First-principles data

formula	symmetry	system	functional	remark	result	experiment
AuAlS2	P2/c	-	r²SCAN shifted to the HSE06 gap	-	computed absorption onset energy minus bandgap 0.88 eV; photon energy at which the direct absorption coefficient reaches 10 μm⁻¹ 2.92 eV; direct absorption coefficient at 589 nm 0.00 per μm; ideal solar cell efficiency for a 0.5 μm thick absorber with direct absorption only 9.6 %	-
Ga0.0625In0.9375As/In0.25Al0.75As0.25Sb0.75 interface, coherently strained to (110)-oriented In0.875Al0.125As	-	-	HSE06 + SOC	-	electron barrier from Ga0.0625In0.9375As into In0.25Al0.75As0.25Sb0.75 1.21 eV; hole barrier from Ga0.0625In0.9375As into In0.25Al0.75As0.25Sb0.75 -0.286 eV; computed band gap Eg of Ga0.0625In0.9375As 0.333 eV; computed band gap Eg of In0.25Al0.75As0.25Sb0.75 1.26 eV	-
Mg2ScCl6	P-1	-	r²SCAN+rVV10	-	mean Bader basin volume V_Bader of Mg 5.4 Å^3; mean Bader basin volume V_Bader of Sc 12.2 Å^3; mean Bader basin volume V_Bader of Cl 30.0 Å^3	-
HfNbGe2Sb2	P4mm	-	r²SCAN	-	Hf 5d contribution to N(EF) in states per eV per Hf atom 0.46; Nb 4d contribution to N(EF) in states per eV per Nb atom 0.55; Ge 4s contribution to N(EF) in states per eV per Ge atom 0.013; Ge 4p contribution to N(EF) in states per eV per Ge atom 0.11; Sb 5s contribution to N(EF) in states per eV per Sb atom 0.011; Sb 5p contribution to N(EF) in states per eV per Sb atom 0.14	-
CaBe2As2	P-3m1	-	r²SCAN	-	nearest-neighbour Be–As distance 2.33 Å; nearest-neighbour Ca–As distance 2.94 Å	-
fcc Cu(111) grown on fcc Au(111), coincidence cell 2	-	-	r²SCAN+rVV10	-	interface separation energy 2.88 J/m2; minimum atom–atom distance between film and substrate 2.50 Å; contact potential difference Φ(Cu) − Φ(Au) -0.422 eV	-
CoNi2Ir	Pmm2	-	r²SCAN	-	electronic density of states at the Fermi level N(EF) 1.06 per eV per atom	-
CaBiO2Cl	P21/m	-	r²SCAN	-	ΔEf -2.24 eV/atom	-
fergusonite LuNbO4	C2/c	-	HSE06+BSE	doubtful	binding energy of the first direct exciton 0.827 eV; refractive index at 589 nm including excitonic effects 2.255	-
CaCoF6	R-3	-	r²SCAN+U	-	square root of the per-axis mean-square displacement (MSD) of Ca at 0 K 0.055 Å; square root of the per-axis mean-square displacement (MSD) of Co at 0 K 0.041 Å; square root of the per-axis mean-square displacement (MSD) of F at 0 K 0.070 Å	-
C13H14Cl2N2Zn	P21/m	(001) surface, ending in 2 H over 2 H and H2Cl	r²SCAN+rVV10	-	displacement of surface hydrogen atoms away from the middle of the slab 0.19 Å	-
C7H9NO2S	P1	-	HSE06+D3	-	unit-cell parameter a 5.115 Å; unit-cell parameter b 8.152 Å; c lattice constant 9.714 Å; D_calc 1.473 g/cm^3; average nearest-neighbor distance ⟨dNN⟩ 1.157 Å; minimum first-shell coordination distance d_min of O 1.427 Å	a = 5.156, b = 8.325, c = 9.858 Å (single crystal, 295 K, single-crystal X-ray diffraction, on the paper's own axes)